{"compound": "Ni₂ZrGe", "space_group": "#63", "method": "r2SCAN meta-GGA", "resistivity times mean free path along worst axis [×10⁻¹⁶ Ω m²]": 21.8}
{"compound": "Ca11(CN2)2N6", "space_group": "P42/mnm", "method": "r2SCAN meta-GGA", "rms displacement along one axis at 0 K (Ca) [Å]": 0.050, "rms displacement along one axis at 0 K (C) [Å]": 0.060, "rms displacement along one axis at 0 K (N) [Å]": 0.066}
{"compound": "AgFe₂SnC₂O₄F₁₂", "space_group": "#12", "method": "r2SCAN+rVV10", "volume [Å³/atom]": 14}
{"compound": "AgIn₂AsS₂", "space_group": "#119", "system": "nitrogen atom occupying a sulfur lattice site", "method": "r2SCAN+rVV10 with HSE06 band edges", "remark": "further charges may be stable", "unpaired electrons (charge 0)": 1, "unpaired electrons (charge -1)": 0.00}
{"compound": "Ca₃Ni₄Ge₄", "space_group": "#217", "method": "r2SCAN meta-GGA", "mean Bader basin volume (Ca) [Å³]": 13.9, "mean Bader basin volume (Ni) [Å³]": 14.9, "mean Bader basin volume (Ge) [Å³]": 23.1}
{"compound": "Bi₂MnCrO₆", "space_group": "#1", "method": "r2SCAN+U", "energy above hull [meV/atom]": 41, "density [g/cm³]": 8.37, "formation energy with spin-orbit coupling [eV/atom]": -1.665}
{"compound": "ilmenite-type MgGeO3", "space_group": "R-3", "system": "temperature: 300, grain: 20, mass of: Mg, mass: 65.4", "method": "Boltzmann equation in r2SCAN, with Mg's mass set to 65.4", "mean lattice thermal conductivity at 300 K by the Boltzmann equation in r2SCAN, with one element's mass changed [W/(m K)]": 15.29, "lattice thermal conductivity in its best direction at 300 K by the Boltzmann equation in r2SCAN, with one element's mass changed [W/(m K)]": 16.00, "lattice thermal conductivity in its worst direction at 300 K by the Boltzmann equation in r2SCAN, with one element's mass changed [W/(m K)]": 13.87, "ratio of the best direction's lattice thermal conductivity to the worst's at 300 K by the Boltzmann equation in r2SCAN, with one element's mass changed": 1.15, "mean lattice thermal conductivity with one isotope of each element at 300 K by the Boltzmann equation in r2SCAN, with one element's mass changed [W/(m K)]": 15.76, "mean width of the phonons, as a share of their frequency, at 300 K by the Boltzmann equation in r2SCAN, with one element's mass changed [%]": 1.30}
{"compound": "TiMn2Pt", "space_group": "P4/mmm", "system": "neutral Mn vacancy, Mn-rich", "method": "r2SCAN meta-GGA", "defect formation energy [eV]": 1.9}
{"compound": "BaMg₂Au₄Al", "space_group": "#166", "method": "r2SCAN meta-GGA", "unscreened plasma energy of free electrons [eV]": 4.68, "least unscreened plasma energy over polarisations [eV]": 3.00, "plasmonic quality −ε1/ε2 at 633 nm": 0.47, "sunlight absorbed by an opaque piece [%]": 32, "daylight through a 10 nm film [%]": 20, "width of hyperbolic range [eV]": 0.00}
{"compound": "Ba4As2I", "space_group": "R-3m", "method": "r2SCAN+rVV10", "barrier to sliding [meV/Å²]": 2.18, "barrier to sliding, at the harder gap if there are two [meV/Å²]": 2.18}
{"compound": "Ca2Ga6Al", "space_group": "P-3m1", "method": "r2SCAN meta-GGA", "states at the Fermi level [per eV per atom]": 0.32}
{"compound": "monoclinic tantalum diantimonide (001)/tetragonal Ba₂ZnN₂(110)", "method": "r2SCAN+rVV10", "remark": "this method failed a lab check: work of separation", "work of separation [J/m²]": 2.15}
{"compound": "In₃Ga₄Sb₄As₃", "space_group": "#160", "system": "+3.6% biaxial strain in the (0001) plane", "method": "r2SCAN meta-GGA", "strain normal to the (0001) plane [%]": -1.777}
{"compound": "(101̄1) Ta₂Nb₅ surface", "space_group": "#166", "system": "7.9 Å film", "method": "HSE12s", "work function [eV]": 3.8}
{"compound": "CuCo₂F₆", "space_group": "#136", "method": "r2SCAN+U", "electron density of states mass [m_e]": 6.4, "effective density of conduction states at 300 K [per cm³]": 4e+20, "distance to the next conduction band of its spin [eV]": 2.46, "hole mass [m_e]": 23, "hole density of states mass [m_e]": 21, "effective density of valence states at 300 K [per cm³]": 2.4e+21}
{"compound": "langasite-type La₃Ga₅ZrO₁₄", "method": "r2SCAN shifted to the HSE06 gap", "refractive index at 589 nm (across c)": 1.92, "refractive index at 589 nm (along c)": 1.95}
{"compound": "zinc selenide–Ge₀.₈₇₅Si₀.₁₂₅ heterointerface, strained to Ge (110)", "method": "HSE06 + spin-orbit coupling", "remark": "this method failed a lab check: barrier for electrons", "electron barrier from the first layer into the second [eV]": -0.0613}
{"compound": "In₃Se₂S₂", "space_group": "#166", "method": "r2SCAN meta-GGA", "net moment [μB/atom]": 0.0}
{"compound": "Cs₃MgH₅", "space_group": "#140", "method": "r2SCAN meta-GGA", "mean Bader basin volume (Cs) [Å³]": 40.0, "mean Bader basin volume (Mg) [Å³]": 7.2, "mean Bader basin volume (H) [Å³]": 18.8}
{"compound": "C₆H₁₁Cl₃O₂", "space_group": "#4", "method": "r2SCAN+rVV10 shifted to the HSE06 gap", "onset of direct absorption at 1 per μm [eV]": 7.17, "calculated onset above band gap [eV]": 0.01, "onset of direct absorption at 10 per μm [eV]": 7.59, "direct absorption at 589 nm [per μm]": 0.00, "efficiency of an ideal solar cell 0.5 μm thick by direct absorption [%]": 0.0}
{"compound": "Ca₆Mg₂CN", "space_group": "#123", "method": "DFT (PBEsol)", "calculated band gap [eV]": 0.0}
{"compound": "D022 NbAl₃", "system": "at 300 K", "method": "r2SCAN meta-GGA", "remark": "metallic, and in good metals electrons carry most of the heat; the lattice part leaves out scattering by electrons, so may be too high", "lattice thermal conductivity [W/(m K)]": 34, "isotopically pure lattice thermal conductivity [W/(m K)]": 34, "lattice thermal conductivity in 100 nm grains [W/(m K)]": 22, "lattice thermal diffusivity [mm²/s]": 15, "isochoric heat capacity [MJ/(m³ K)]": 2.28, "heat capacity weighted anharmonic linewidth percent of frequency": 0.50}
{"compound": "LaYPdZn", "space_group": "F-43m", "method": "SOGGA", "volume [Å³/atom]": 23}
{"compound": "ScRu₂Al", "space_group": "#44", "system": "Mössbauer hyperfine parameters of 99Ru", "method": "r2SCAN meta-GGA", "mean isomer shift against Ru metal [mm/s]": -0.21}
{"compound": "chalcopyrite CuAlSe₂", "experiment": "static permittivity 8.28 (in the basal plane, polarised infrared reflectivity)", "method": "r2SCAN meta-GGA", "static permittivity": 9}
{"compound": "CaCu", "space_group": "#166", "method": "r2SCAN+rVV10", "permittivity at 633 nm (ε1)": -11, "permittivity at 633 nm (ε2)": 5.5}
{"compound": "Sr₃YGaN₄", "space_group": "#2", "system": "no spin", "method": "r2SCAN meta-GGA", "energy of formation [eV/atom]": -1.0}
{"compound": "LaY₂NpO₈", "space_group": "#10", "method": "r2SCAN meta-GGA", "mean electron mass [m_e]": 3.20}
{"compound": "La₃Rh₂Pd₂Ge₄", "space_group": "#71", "method": "r2SCAN meta-GGA", "states at the Fermi level per eV per atom of its element (La 5d)": 0.59, "states at the Fermi level per eV per atom of its element (La 4f)": 0.093, "states at the Fermi level per eV per atom of its element (Rh 4d)": 0.53, "states at the Fermi level per eV per atom of its element (Pd 4d)": 0.34, "states at the Fermi level per eV per atom of its element (Ge 4s)": 0.028, "states at the Fermi level per eV per atom of its element (Ge 4p)": 0.56}
{"compound": "TiNbCo₂", "space_group": "#123", "method": "r2SCAN meta-GGA", "states at the Fermi level [per eV per atom]": 0.67}
{"compound": "Ni7Pt2Cu", "space_group": "P-1", "method": "r2SCAN meta-GGA", "shear modulus [GPa]": 88.5, "Young's modulus [GPa]": 232, "Poisson ratio": 0.31, "density [g/cm³]": 12.2, "hydrostatic bulk modulus [GPa]": 201, "universal anisotropy index": 0.86}
{"compound": "Hf₂I₃Br₃", "space_group": "#189", "method": "r2SCAN+rVV10", "mean electron mass [m_e]": 1.20}